Calculated properties

r2SCAN run on K3NpO4(O2) [P2_1/c, no. 14] finished: mh* along a = 1.0 m0, hole effective mass along the b axis = 4.3 m0
r²SCAN+SOC run on Bi2Ge2S5 [P-3m1, no. 164] (remark: The undoped crystal's own electrons and holes change the coefficient by 10 μV/K or more up to 10¹⁹ per cm³ at 600 K and up to 10²⁰ at 900 K, and the second set's often at heavier doping and lower temperature too. Those values hang on the gap, and on giving electrons and holes the same relaxation time. r2SCAN usually makes a gap too narrow. HSE06 gives these bands a gap of 0.62 eV) finished: intrinsic S at 600 K = 99 μV/K, intrinsic S at 900 K = 54 μV/K
r2SCAN run on Pd8Au2Sn [C2/m, no. 12] finished: elastic stiffness C46 = -2.2 GPa
r2SCAN run on La4O4Se3 [Amm2, no. 38] finished: average phonon frequency of the La atoms = 134 cm^-1, average phonon frequency of the O atoms = 354 cm^-1, average phonon frequency of the Se atoms = 124 cm^-1
r2SCAN run on Pb4ZrTi3O12 [I4mm], (310) surface finished: surface energy γ = 0.93 J m⁻²
HSE06 run on SrVO2(SeO3)F [Pbca, no. 61], fluorine self-interstitial (F(i)) finished: E(+1/0) - E_VBM = 1.98 eV, donor ionization energy (+1/0) = 2.51 eV, acceptor ionization energy (0/-1) = 3.28 eV, E_CBM - E(0/-1) = 1.20 eV
r²SCAN+rVV10 run on C24H40N2O4 [P-1, no. 2] finished: rigidity modulus = 5.4 GPa, Young's modulus of elasticity = 14.6 GPa, lateral contraction ratio ν = 0.35, ρ = 1.27 g/cc, bulk modulus (K) = 14.1 GPa, universal anisotropy factor AU = 2.7
r²SCAN+U run on Ca(VxCr1−x)2O4 (x = 0.25) [P2_1/c, no. 14], randomly substituted solid solution finished: average sphere-integrated spin moment magnitude per Cr atom = 2.42 μ_B, average sphere-integrated spin moment magnitude per V atom = 1.49 μ_B
r²SCAN+rVV10 with HSE06 band edges run on CdZnSe2 [I-42d], interstitial Cd (remark: further charges may be stable) finished: number of unpaired spins in charge state +2 = 0.00, number of unpaired spins in charge state +1 = 1
r2SCAN run on HfOsSi [Ima2, no. 46] finished: rigidity modulus = 132 GPa, Young's modulus of elasticity = 334 GPa
r²SCAN+rVV10 run on CsRbCd2Sb2 [P-3m1] finished: Rb quadrupolar coupling magnitude = 4.37 MHz, max. NQR freq. (Rb) = 2.18 MHz, Vzz(Cd) = 21.1 ×10²¹ V/m², asymmetry parameter η of the Cd EFG tensor = 0.00, Vzz(Sb) = -18.4 ×10²¹ V/m², asymmetry parameter η of the Sb EFG tensor = 0.00
r²SCAN+U+rVV10 run on Mo2O5 [Pmmn, no. 59] finished: formation energy = -1.90 eV per atom
r2SCAN run on Ni3IrCu2 [Fddd, no. 70] finished: maximum ρλ over the transport axes = 14.6 ×10⁻¹⁶ Ω m², spin polarization of the current = 62 %
r2SCAN run on LiLaTh2N4 [Cmcm] finished: electron DOS effective mass = 0.83 m0, effective density of states in the conduction band at 300 K = 1.9e+19 per cm³, energy of the next conduction band above the lowest one = 0.28 eV, effective hole mass = 0.95 m0, density of states effective mass of holes = 1.9 m0, valence-band effective DOS at 300 K = 6.6e+19 per cm³
r2SCAN run on LaYO2Te [I4mm, no. 107] finished: formation energy = -3.26 eV per atom
HSE06 run on MgIr2Sn2 [P-3m1, no. 164], -1.5% biaxial strain in the (11-20) plane finished: lowest optical phonon frequency at Γ (imaginary shown as negative) = 80.75 cm^-1
r2SCAN run on orthorhombic Cu2MnGeSe4 (110) surface, terminated by MnSe over CuSe, from the bulk band edges finished: E_vac − E_CBM = 4.48 eV
an estimate of Ce³⁺'s light (r²SCAN+U ΔSCF and a learned potential's force constants, scaled to measurement) run on CaSnN2 [P6_3/mmc, no. 194] finished: estimated Ce³⁺ 5d→4f emission energy = 1.77 eV
rVV10 run on SbGaSe2Te [Cm, no. 8] finished: formation energy = -0.24 eV per atom
vdW-DF run on Cd5S4Se [R-3m], (11-20) surface, 5.8 Å film (remark: doubtful: it includes the strain energy of another functional's geometry) finished: surface energy γ = 0.71 J m⁻²
HSE06, as a correction to r²SCAN+rVV10 run on AlTe (0001) surface [P-6m2, no. 187] finished: HSE06 depth of the valence band maximum below the vacuum level = 4.78 eV, surface HSE06 electron affinity = 3.56 eV
HSE06+SOC run on elpasolite Cs2KYF6, electron transport finished: Seebeck coefficient at 300 K and a carrier concentration of 1e+18 cm⁻³ = -398 μV/K, Seebeck coefficient at 300 K and a carrier concentration of 1e+19 cm⁻³ = -208 μV/K, Seebeck coefficient at 300 K and a carrier concentration of 1e+20 cm⁻³ = -66 μV/K
r2SCAN run on Pd4PtBi [C2/m, no. 12] finished: elastic stiffness C44 = 35.7 GPa, elastic stiffness C55 = 28.9 GPa, elastic stiffness C66 = 39.1 GPa, elastic stiffness C15 = 15.0 GPa, elastic stiffness C25 = -19.1 GPa, elastic stiffness C35 = 1.8 GPa
r²SCAN+rVV10 run on PbInSeI [R3m, no. 160] finished: electron band mass = 0.41 m0